DFT results

compound; space group; system; functional; remark; result; measured
SrLa2YCo; No. 123; -; DFT-r2SCAN; -; "plasma frequency 2.81 eV; rms Fermi velocity 3.54 ×10⁵ m/s; resistivity times mean free path 22.9 ×10⁻¹⁶ Ω m²; lowest plasma frequency 2.70 eV; highest plasma frequency 2.87 eV; resistivity times mean free path along best axis 22.6 ×10⁻¹⁶ Ω m²"; -
LiBeN; No. 14; copper substituting for beryllium; r2SCAN with HSE06 band edges; -; "zero phonon line (hole capture at charge -1) 2.14 eV; relaxation energy (hole capture at charge -1) 0.69 eV; mean phonon energy (hole capture at charge -1) 81 meV; lower bound on the Huang Rhys factor (hole capture at charge -1) 8.6; classical barrier to nonradiative capture (hole capture at charge -1) 0.76 eV; emission peak if radiative (hole capture at charge -1) 1.45 eV"; -
SrWF6; No. 2; -; r2SCAN+U shifted to the HSE06 gap; -; "refractive index at long wavelengths 1.55; electronic permittivity 2.39; refractive index at 589 nm 1.56; birefringence at long wavelengths 0.047; birefringence at 589 nm 0.050; onset of direct absorption at 1 per μm 3.51 eV"; -
SrCa2Ge6; No. 191; -; DFT-r2SCAN; -; "unscreened plasma energy of free electrons 5.42 eV; least unscreened plasma energy over polarisations 3.78 eV; lowest plasmon 13.49 eV; plasmonic quality −ε1/ε2 at 633 nm 0.16; sunlight absorbed by an opaque piece 39 %"; -
Na2PbI4; Cmmm; -; DFT-r2SCAN; -; "lowest optical phonon at the zone centre (negative if imaginary) 33.72 cm⁻¹; mean electronic relative permittivity 3.984; long-wavelength refractive index (mean over directions) 1.996"; -
MgSbTe2Br; No. 12; -; PET-OMAD-S (machine-learned potential); -; lowest optical phonon at the zone centre (negative if imaginary) 32.61 cm⁻¹; -
LaYCu; I4mm; -; DFT-r2SCAN; -; "field gradient Vzz (Cu) -0.21 ×10²¹ V/m²; field gradient's asymmetry (Cu) 0.00; quadrupole coupling size (Cu) 1.12 MHz; highest NQR line (Cu) 0.558 MHz"; -
Ce2O(AsO4)2; No. 64; -; DFT-r2SCAN; -; "electrons per atom (filled shells, As 4p) 1.1; band centre from the valence band top (filled shells, As 4p) -4.17 eV; electrons per atom (filled shells, O 2p) 4.8; band centre from the valence band top (filled shells, O 2p) -1.71 eV"; -
NbSe2Br2; No. 12; temp. 600 K; r2SCAN+rVV10; -; "cubic forces at classical thermal displacements percent of harmonic 22; four phonon percent of heat carrying phonons scattering 12; tunnelling percent of conductivity 6"; -
RbSrSb; No. 194; -; DFT-PBEsol; -; calculated smallest direct gap 0.556 eV; -
Cu2BeSiSe4; I-42m; -; r2SCAN with HSE06 band edges; -; "p type limit above valence band -0.09 eV; n type limit below conduction band 1.33 eV"; -
Ni2Pd3Pt; No. 12; -; DFT-r2SCAN; -; "elastic constant (C44) 94.3 GPa; elastic constant (C55) 99.9 GPa; elastic constant (C66) 91.5 GPa; elastic constant (C15) -5.5 GPa; elastic constant (C25) 6.0 GPa; elastic constant (C35) -4.9 GPa"; -
CaNb2O4 (110); No. 57; top layer 2 Nb, then 4 O and Ca; DFT-r2SCAN; -; outer atoms move out from slab middle (Nb) -0.02 Å; -
CoPdAu2In; No. 156; -; DFT-PBEsol; not the ground state; energy of formation 0.07 eV per atom; -
Hf3NbC4; R-3m; -; DFT-r2SCAN; -; calculated band gap 0.00 eV; -
CuBr2; No. 12; -; DFT-HSE06; -; "sizes of the largest moments within atomic spheres (Cu) 0.55 μB; sizes of the largest moments within atomic spheres (Br) 0.17 μB"; -
Ag2GaCrO4; P-3m1; -; DFT-HSE06; -; sizes of the largest moments within atomic spheres (Cr) 2.47 μB; -
Ba2BiSbS5; No. 36; -; r2SCAN + spin-orbit coupling; The undoped crystal's own electrons and holes change the coefficient by 10 μV/K or more up to 10²⁰ per cm³ at 300 K, up to 10²⁰ at 600 K and up to 10²⁰ at 900 K, and the second set's often at heavier doping and lower temperature too. Those values hang on the gap, and on giving electrons and holes the same relaxation time. r2SCAN can close a real gap. HSE06 gives these bands a gap of 0.22 eV; "undoped conductivity over relaxation time (c, 300 K) 1.7 ×10¹⁸ per Ω m s; undoped conductivity over relaxation time (c, 600 K) 4.3 ×10¹⁸ per Ω m s; undoped conductivity over relaxation time (c, 900 K) 7.3 ×10¹⁸ per Ω m s"; -
rock-salt CrN; No. 225; -; vdW-DF3-opt2; -; spin moment of Cr 1.96 μB; ordered moment 2.4 μB (for Cr, in the orthorhombic phase below the Néel point, by neutron diffraction)
Sr2CdBr6; No. 147; -; r2SCAN+rVV10; -; "hole mass (in the ab plane) 3.7 m_e; hole mass (along c) 2.2 m_e"; -
Tl2Pb3Br8; C2/m; -; r2SCAN+rVV10; -; distance to the next valence band 0.33 eV; -
orthorhombic perovskite CaZrO3; -; nitrogen substituting for oxygen, 8d: 0.2, 0.56, 0.7; r2SCAN with HSE06 band edges; -; emission width at 300 K (electron capture at charge 0) 0.69 eV; -
CrCo2Ni; No. 166; -; r2SCAN + spin-orbit coupling; -; "orbital moments (spins along c, Co) 0.063 μB; orbital moments (spins along c, Ni) 0.016 μB; orbital moments (spins along a, Co) 0.064 μB; orbital moments (spins along a, Ni) 0.013 μB"; -
CrAl4; I4/m; -; DFT-r2SCAN; -; volume 15.0 Å³ per atom; -
NbPdSi; No. 62; (001)-plane biaxial strain: +2%; DFT-r2SCAN; -; "longest distance from Pd to its first shell of neighbours 2.550 Å; strain normal to the (001) plane -1.655 %"; -
HfZr2S6; No. 148; two-dimensional crystal, 1-layer slab; rVV10; -; cleavage energy 0.37 J/m²; -
palmierite-type Sr3(PO4)2; -; -; DFT-r2SCAN; -; "energy above hull 0.0 meV/atom; cohesive energy 5.84 eV/atom; density 4.52 g/cm³"; density 4.53 g/cm³ (trigonal)
α′-Ag3In; Pm-3m; +2.25% shear strain between [001] and [110]; DFT-HSE06; doubtful; energy relative to the unstrained cell 1.513 meV/atom; -
Zr3AuZn2; No. 123; -; DFT-r2SCAN; -; energy of formation -0.37 eV per atom; -
Pt6B; No. 15; -; DFT-r2SCAN; -; nearest neighbours (Pt–B) 2.09 Å; -
Ti3Pd2Pt; No. 123; -; DFT-r2SCAN; -; "states at the Fermi level per eV per atom of its element (Ti 3d) 1.05; states at the Fermi level per eV per atom of its element (Pd 4d) 0.25; states at the Fermi level per eV per atom of its element (Pt 5d) 0.22"; -
ScPtRhZn; No. 119; -; DFT-HSE06; -; volume 15.2 Å³ per atom; -